We ran r2SCAN-L on AgSc2CSn [P4/mmm] and found that its E_f is -0.4 eV per atom.
We ran r2SCAN+rVV10 on monoclinic strontium gallium arsenide (SrGa2As2) [P2/m] and found that its E_f is -0.8 eV per atom.
When tetragonal Cu-Al-Ru compound CuAl2Ru2 [P4/m] (1/1 superlattice) is calculated with OFR2 (remark: doubtful: it includes the strain energy of another functional's geometry), the E_f is -0.4 eV per atom.
When cubic HRb3Se [Pm-3m] is calculated with r2SCAN+rVV10, the E_f is -0.8 eV per atom.
We ran DFT-PBEsol on trigonal BiIn4P2Sb [P3m1] and found that its E_f is 0.0 eV per atom.
When tetragonal Ni-In compound NiIn2 [I4/mcm] is calculated with DFT (LDA) (remark: doubtful: it includes the strain energy of another functional's geometry), the E_f is -0.2 eV per atom.
When HfRu2NiGe2 [P-4m2] is calculated with MS1 (remark: doubtful: it includes the strain energy of another functional's geometry), the E_f is -0.3 eV per atom.
We ran DFT-r2SCAN on orthorhombic B2Fe6Ge [Immm] and found that its E_f is -0.1 eV per atom.
When monoclinic Al4Mg2N8SiZr [Pm] is calculated with DFT-r2SCAN, the E_f is -1.5 eV per atom.
We ran optB86b-vdW on VFeAs2 [Pmc21] (remark: doubtful: it includes the strain energy of another functional's geometry) and found that its E_f is -0.3 eV per atom.
We ran DFT-HSE06 on monoclinic Se6Sn2Te [C2/m] (remark: doubtful: it includes the strain energy of another functional's geometry) and found that its E_f is -0.2 eV per atom.
When orthorhombic barium copper silver germanide (Ba2CuAgGe6) [Amm2] is calculated with PET-MAD-S 1.6 (machine-learned potential), the E_f is -0.4 eV per atom.
When hexagonal hafnium aluminum carbide (Hf5Al3C) [P6_3/mcm] is calculated with DFT-r2SCAN, the E_f is -0.5 eV per atom.
We ran SevenNet-0 (machine-learned potential) on Zr4HfSiN2 [P-6m2] and found that its E_f is -1.0 eV per atom.
When Ir2Cu2SO5 [Cm] is calculated with DFT-r2SCAN, the E_f is -0.6 eV per atom.
When monoclinic manganese scandium selenide (Mn2Sc2Se5) [Cm] is calculated with r2SCAN+rVV10, the E_f is -1.5 eV per atom.
When orthorhombic cesium calcium iodide (CsCaI3) [Cmcm] is calculated with DFT-r2SCAN, the E_f is -2.0 eV per atom.
When monoclinic AuBrCs4I2 [P2/m] is calculated with r2SCAN+rVV10, the E_f is -1.4 eV per atom.
We ran SevenNet-0 (machine-learned potential) on rhombohedral indium gallium aluminum arsenide (InGa4Al2As7) [R3m] and found that its E_f is -0.4 eV per atom.
When monoclinic FeC2O4·2H2O [C2/c] is calculated with r2SCAN+U+rVV10, the E_f is -1.2 eV per atom.
When orthorhombic cadmium indium chromium sulfide (CdInCrS4) [Imma] is calculated with DFT-r2SCAN, the E_f is -0.9 eV per atom.
We ran DFT (LDA) on orthorhombic O7P2Zr [Pnnm] (remark: doubtful: it includes the strain energy of another functional's geometry) and found that its E_f is -3.0 eV per atom.
When ScAg2Zn3 [P6/mmm] is calculated with DFT-r2SCAN, the E_f is -0.2 eV per atom.
We ran DFT-HSE06 on tetragonal ruthenium zinc gallium germanide (Ru4Zn2GaGe) [P4/mmm] (remark: doubtful: it includes the strain energy of another functional's geometry) and found that its E_f is -0.2 eV per atom.
When tetragonal SiU3 is calculated with revTPSS, the E_f is -0.3 eV per atom. As measured, it has a formation enthalpy of -100 kJ/mol, or -0.27 eV/atom (fluorine bomb calorimetry).
When monoclinic barium iron arsenide (BaFe3As3) [P2_1/m] is calculated with DFT-r2SCAN, the E_f is -0.5 eV per atom.
We ran r2SCAN0 on CaCu5-type LaNi5 [P6/mmm] and found that its E_f is -0.2 eV per atom. Measurements on it find a formation enthalpy of -159.1 kJ/mol (298 K, HCl solution calorimetry).
When tetragonal Cu-Au-In compound Cu5AuIn2 [I4/mmm] is calculated with DFT-HSE06 (remark: doubtful: it includes the strain energy of another functional's geometry), the E_f is -0.1 eV per atom.
We ran DFT-HSE06 on triclinic Al2As2Ga3InSb4 [P1] (P1 ordering, 43% unlike pairs) and found that its E_f is -0.3 eV per atom.
We ran PET-MAD-S 1.6 (machine-learned potential) on tetragonal tantalum arsenide (Ta3As) [I-4] and found that its E_f is -0.4 eV per atom.
When tetragonal Sc-Co compound Sc6Co5 [I4/mmm] is calculated with DFT-r2SCAN, the E_f is -0.3 eV per atom.
We ran DFT-r2SCAN on tetragonal lanthanum rhodium palladium arsenide (La2Rh4PdAs3) [P-4m2] and found that its E_f is -0.9 eV per atom.